First-principles data

Sb₂S₃ [#12], T/K = 300 | r2SCAN+rVV10 | κ_lat: 1.5 W/mK | lattice thermal conductivity without isotope scattering: 1.5 W/mK | lattice thermal conductivity at a grain size of 100 nm: 1.2 W/mK | lattice thermal diffusivity (D_lat): 1.1 mm²/s | volumetric specific heat at constant volume: 1.34 MJ/(m³ K) | heat-capacity-weighted anharmonic linewidth (% of frequency): 6.5 [experimental value: Sb2S3 (Pnma): thermal conductivity 1.3 W/(m K) (300 K)]
Ac₃FeGa₂O₉ [#164] | r2SCAN+U | EFG Vzz (Fe): -0.078 ×10²¹ V/m² | Fe quadrupolar asymmetry parameter ηQ: 0.06 | EFG Vzz (Ga): -0.058 ×10²¹ V/m² | Ga quadrupolar asymmetry parameter ηQ: 0.25 | magnitude of the Ga quadrupole coupling constant: 0.241 MHz | highest NQR transition frequency for Ga: 0.122 MHz
Sn₃S₂Se₄ [#164] | rVV10 | atomic volume: 25.8 Å^3/atom
Ni₂AuIn₂ [#156], Pt_{Au} (6-fold site), on 1 of 6 sublattice sites | PET-OMat-S (machine-learned potential) | substitutional energy: -0.05 eV